Calculated properties

HSEsol run on zinc-blende GaAs (space group F-43m) finished: second-order elastic constant C33 = 124 GPa, second-order elastic constant C44 = 63.0 GPa, second-order elastic constant C66 = 63.0 GPa; vs expt.: C44 = 60 GPa
r²SCAN run on hexagonal diamond Si (space group P63/mmc) finished: second-order elastic constant C33 = 228.4 GPa, second-order elastic constant C44 = 54.11 GPa, ν (Hill average) = 0.215, estimated Vickers hardness (empirical correlation) = 10.34 GPa, polycrystalline longitudinal sound velocity = 9.021 km s⁻¹, transverse elastic wave velocity in the polycrystal = 5.434 km s⁻¹; vs expt.: Si (Fd-3m): Vickers hardness = 12 GPa, longitudinal speed of sound = 9.04 km/s, transverse speed of sound = 5.34 km/s; Si (cubic, Fd-3m): Poisson's ratio = 0.28
r2SCAN+D3 run on zinc-blende InAs (space group F-43m) finished: second-order elastic constant C33 = 84.7 GPa, second-order elastic constant C44 = 39.0 GPa, second-order elastic constant C66 = 39.0 GPa; vs expt.: C44 = 39.5 GPa (293 K)
GGA-PBEsol run on tetragonal molybdenum diboride (MoB2) (space group I4_1/amd) finished: second-order elastic constant C33 = 537.5 GPa, second-order elastic constant C44 = 185.8 GPa, unscreened plasma energy averaged over polarisation directions = 7.164 eV, basal-plane Drude plasma energy ħω_p = 7.910 eV, ω_p ∥ c = 5.370 eV, ⟨ρλ⟩ (orientational average) = 6.381 10⁻¹⁶ Ω m²
HSE06 run on rock-salt EuS (space group Fm-3m) finished: second-order elastic constant C33 = 121 GPa, second-order elastic constant C44 = 28.2 GPa, second-order elastic constant C66 = 28.2 GPa; vs expt.: C44 = 27 GPa (ultrasonic velocity)
AM05 run on monoclinic manganese tetraboride (MnB4) (space group P2_1/c) finished: second-order elastic constant C33 = 566 GPa, second-order elastic constant C44 = 252 GPa, second-order elastic constant C66 = 250 GPa
rVV10 run on trigonal WPtS3Se (space group P3m1) finished: second-order elastic constant C33 = 43.30 GPa, second-order elastic constant C44 = 18.23 GPa, ν (Hill average) = 0.247
GGA-PBEsol run on tetragonal Sr3Ga2S6 (strontium gallium sulfide) (space group I4/mmm) finished: second-order elastic constant C33 = 102.0 GPa, second-order elastic constant C44 = 12.87 GPa, ν (Hill average) = 0.397
GGA-PBEsol run on trigonal intermetallic Sc2AuGa3 (space group P3m1) finished: second-order elastic constant C33 = 135.3 GPa, second-order elastic constant C44 = 68.36 GPa, unscreened plasma energy averaged over polarisation directions = 2.485 eV, basal-plane Drude plasma energy ħω_p = 2.810 eV, ω_p ∥ c = 1.651 eV, ⟨ρλ⟩ (orientational average) = 34.90 10⁻¹⁶ Ω m²
GGA-PBEsol run on tetragonal BaMg4Pb2Si (barium magnesium lead silicide) (space group P4/mmm) finished: second-order elastic constant C33 = 57.79 GPa, second-order elastic constant C44 = 25.92 GPa, ν (Hill average) = 0.268, polycrystalline longitudinal sound velocity = 3.700 km s⁻¹, transverse elastic wave velocity in the polycrystal = 2.084 km s⁻¹, elastic-constant Debye temperature T_D = 231.0 K
GFN1-xTB (tight binding) run on AgCu2Cl4 (space group I-4) finished: second-order elastic constant C33 = 22.62 GPa, second-order elastic constant C44 = 6.53 GPa, ν (Hill average) = 0.372, polycrystalline longitudinal sound velocity = 2.674 km s⁻¹, transverse elastic wave velocity in the polycrystal = 1.209 km s⁻¹, elastic-constant Debye temperature T_D = 135.7 K
HSE06 run on rhombohedral intermetallic Sc4RuAu2Ga (space group R-3m) finished: second-order elastic constant C33 = 196.1 GPa, second-order elastic constant C44 = 35.04 GPa, ν (Hill average) = 0.344, polycrystalline longitudinal sound velocity = 4.463 km s⁻¹, transverse elastic wave velocity in the polycrystal = 2.179 km s⁻¹, elastic-constant Debye temperature T_D = 275.4 K
GGA-PBEsol run on tetragonal intermetallic Ti3RuRh2 (space group P4/mmm) finished: second-order elastic constant C33 = 302.4 GPa, second-order elastic constant C44 = 73.93 GPa, ν (Hill average) = 0.376, polycrystalline longitudinal sound velocity = 5.823 km s⁻¹, transverse elastic wave velocity in the polycrystal = 2.593 km s⁻¹, elastic-constant Debye temperature T_D = 358.5 K
GGA-PBEsol run on trigonal intermetallic Ni3In2 (space group P-3m1) finished: second-order elastic constant C33 = 196.0 GPa, second-order elastic constant C44 = 47.76 GPa, ν (Hill average) = 0.418, polycrystalline longitudinal sound velocity = 4.232 km s⁻¹, transverse elastic wave velocity in the polycrystal = 1.586 km s⁻¹, elastic-constant Debye temperature T_D = 216.1 K
vdW-DF-cx run on chalcopyrite copper gallium ditelluride finished: second-order elastic constant C33 = 74.3 GPa, second-order elastic constant C44 = 33.1 GPa, second-order elastic constant C66 = 33.7 GPa
GGA-PBEsol run on trigonal intermetallic Rh2Ga2Sn (space group P-3m1) (remark: doubtful) finished: second-order elastic constant C33 = 267.4 GPa